Computed values

crystal & symmetry & system & functional & result & measured \\
\hline
orthorhombic Cr3CN & Cmcm, #63 & - & r2SCAN & D_calc 6.24 g/cm3; E_hull (compound itself excluded from the hull) 131 meV atom⁻¹; E_coh 4.79 eV per atom; electronic density of states at the Fermi level N(EF) 0.30 per eV per atom & - \\
cubic NaTl2ScBr6 & Fm-3m, #225 & - & r2SCAN+rVV10 & D_calc 5.09 g/cm3; E_hull (compound itself excluded from the hull) 43 meV atom⁻¹; E_coh 3.39 eV per atom & - \\
α-Ti & P63/mmc & at 3 GPa & AM05 & volume 16.5 Å³/atom & Ti (P63/mmc) at ambient pressure: volume 17.66 Å³/atom (diffraction) \\
Dion–Jacobson RbSr2Nb3O10 & - & - & PBE & formation energy per atom -2.80 eV per atom & - \\
monoclinic CaNb2N4 & P2/c, #13 & - & r2SCAN+rVV10 & D_calc 4.86 g/cm3; E_hull (compound itself excluded from the hull) 10 meV atom⁻¹; E_coh 6.25 eV per atom & - \\
rhombohedral Ce2Rh3Si & R-3m, #166 & - & r2SCAN & D_calc 9.76 g/cm3; E_hull (compound itself excluded from the hull) 0 meV atom⁻¹; E_coh 5.80 eV per atom; electronic density of states at the Fermi level N(EF) 0.78 per eV per atom & - \\
Cu3Mg4ZrO12 & Im-3 & - & r2SCAN & computed band-gap energy 0.07 eV & - \\
half-Heusler HoAuPb & - & - & PBEsol, harmonic & PBEsol highest phonon frequency ω_max 139 cm⁻¹; PBEsol frequency of the most unstable phonon mode (negative, or 0 if no mode is unstable) 0 cm⁻¹; minimum PBEsol ω_opt at Γ (< 0 if imaginary) 111 cm⁻¹; PBEsol gold phonon band center 94 cm⁻¹; one-dimensional root mean square displacement of gold atoms at 298 K (PBEsol) 0.088 Å; one-dimensional root mean square displacement of gold atoms at 0 K (PBEsol) 0.033 Å & - \\